NbTaFeO6 (space group Cm), spins parallel | DFT-PBEsol | computed energy gap: 0.00 eV
Mg2CdZn2S5 (space group Cm), (010) surface | DFT (r2SCAN) | surface energy σ: 0.52 J m-2
InZnAu6 (space group P4/mmm) | DFT (r2SCAN) | density of states at the Fermi level with spin-orbit coupling: 0.34 per eV per atom
In5N2As2Sb (space group Cm), (0 1 0)-oriented surface, 8.0 Å film | SOGGA | computed direct band gap: 0.581 eV
KGaSi (space group P-6m2) | hybrid DFT (HSE06) | computed E_g^dir: 0.96 eV | computed band gap in the presence of spin-orbit coupling: 0.48 eV
rock-salt SrSe (space group Fm-3m), (110) surface, ending in half a plane of SrSe over SrSe, from the bulk band edges | hybrid DFT (HSE06) | surface IP: 5.10 eV
Zn2Eu2As3 (space group C2/m) | DFT (r2SCAN) | volume dependence of the magnetic moment, ∂ln m/∂ln V: 0.01 | bulk modulus: 58.1 GPa
Ba2TiSe3S (space group Immm) | HSE06 + spin-orbit coupling | undoped conductivity σ along lattice vector a divided by scattering time τ at 300 K: 0.0036 ×10¹⁸ per Ω m s | undoped conductivity σ along lattice vector a divided by scattering time τ at 600 K: 0.37 ×10¹⁸ per Ω m s | undoped conductivity σ along lattice vector a divided by scattering time τ at 900 K: 2.1 ×10¹⁸ per Ω m s | undoped electrical conductivity over relaxation time along the b axis at 300 K: 0.0032 ×10¹⁸ per Ω m s | undoped electrical conductivity over relaxation time along the b axis at 600 K: 0.33 ×10¹⁸ per Ω m s | undoped electrical conductivity over relaxation time along the b axis at 900 K: 1.9 ×10¹⁸ per Ω m s
NiPdPt2Mn2 (space group P4mm) | DFT (LDA) (remark: doubtful: it relaxed to a cell whose proportions differ from the given one's by over 8%) | net magnetic moment μ: 0.62 μ_B/atom
GaAl7N8 (space group Cm), electrons | PBEsol on HSE06 bands | phonon cutoff energy: 112 meV
Cd4Mo (space group Im-3m) | DFT (LDA) | net magnetic moment μ: 0.36 μ_B/atom
Ta3VMn2 (space group P4/mmm) | r2SCAN + spin-orbit coupling | m_L(Mn) with spins along the c direction: -0.005 μ_B | orbital contribution to the Mn magnetic moment with spins oriented along the a axis: -0.003 μ_B
Au2SrO2 (space group I41/amd) | DFT (r2SCAN) | E_form: -1.26 eV per atom
BaGeTeO6 (space group P312), interstitial Te | hybrid DFT (HSE06) | E(+1/0) - E_VBM: 3.19 eV | E_CBM - E(+1/0): 1.83 eV
Al3Li4Ge3O12Br sodalite | r2SCAN shifted to the HSE06 gap | optical absorption edge at 10 μm⁻¹ (direct transitions only): 6.96 eV | direct optical absorption coefficient α at λ = 589 nm: 0.00 per μm | ideal solar cell efficiency for a 0.5 μm thick absorber with direct absorption only: 0.0 %
Bi2HgCdAs2 (space group Pm) | DFT (r2SCAN) | density of states within about 0.4 eV of the Fermi energy: 0.323 states/eV per atom | highest phonon frequency at q = 0 for the cell used in the calculation: 161.2 1/cm | formation energy referenced to the P3m1 phases of HgBiAs and CdBiAs: 7.247 meV per atom
interface between Nb3In and AlGaSb2(110) | r2SCAN with HSE06 band edges (remark: this method failed its lab check) | n-type Schottky barrier: 0.57 eV | p-type Schottky barrier: 0.27 eV
Al5As2P3 (space group R3m), +0.75% biaxial strain in the (0001) plane | r2SCAN+D4 | total energy per atom referenced to zero strain: 1.418 meV per atom | average in-plane stress (tensile positive): 1.408 GPa
CuGe3 (space group P-3m1) | DFT (r2SCAN) | volumetric mass density: 5.89 g/cm³ | decomposition energy ΔE_d (compound minus competing phases): 22 meV per atom | atomization energy per atom: 3.86 eV per atom | electronic density of states at the Fermi level N(E_F): 0.10 per eV per atom
CaSiCl6 (space group Fm-3m) | DFT (r2SCAN) | E_form: -1.59 eV per atom
Sn2Cu2Mg (space group C2/m) | DFT (r2SCAN) | lowest q = 0 optical phonon frequency ν_opt (minus sign if imaginary): 69.50 1/cm
V25O32 (space group P1) | r2SCAN+U (remark: not an altermagnet) | current spin polarization along the optimal direction: 0.00 % | largest altermagnetic band splitting: 0.00 eV | average AM spin splitting: 0.000 eV
ZrMg12Sc3 (space group P4/mmm) | DFT (r2SCAN) | 450 nm reflectance: 55 % | 550 nm reflectance: 55 % | 633 nm reflectance: 57 % | 650 nm reflectance: 58 %
Zn2Zr4N (space group Fd-3m) | DFT (r2SCAN) | CIELAB lightness: 77 | redness (a*): 1 | color parameter b*: -1 | chroma (C*_ab): 2
NaTl2PuCl6 (space group P21/c) | r2SCAN+U | μ_0M: 0.20 T
ScCaAs (space group P4/nmm) | hybrid DFT (HSE06) | lowest q = 0 optical phonon frequency ν_opt (minus sign if imaginary): 108.2 1/cm
Al7CuCa2 (space group P-4m2) | DFT (r2SCAN) | average interband ε₂ between 800 and 2500 nm: 32
CdK3B5O10 (space group P21/c) | vdW-DF3-opt2 | unit cell dimension a: 7.489 angstrom | lattice parameter b: 18.786 angstrom | unit cell dimension c: 8.373 angstrom | interaxial angle β: 120.14 degrees
Hg2BrF2 (space group P-1) | r2SCAN+rVV10 | shortest Hg–F bond length: 2.21 angstrom | shortest Hg–Br bond length: 2.54 angstrom
SrCa2RhO5 (space group Immm) | DFT (r2SCAN) | elastic modulus c44: 75.4 GPa | elastic modulus c55: 70.2 GPa | elastic modulus c66: 22.4 GPa
monoclinic magnesium wolframate | revTPSS | unit cell dimension a: 4.710 angstrom | lattice parameter b: 5.700 angstrom | unit cell dimension c: 4.936 angstrom | interaxial angle β: 90.56 degrees [lab value: a = 4.689, b = 5.675, c = 4.928 Å (wolframite, powder x-ray diffraction, on the paper's own axes)]
Pt2PdTa (space group Pmmn) | DFT (LDA) | B_0: 295 GPa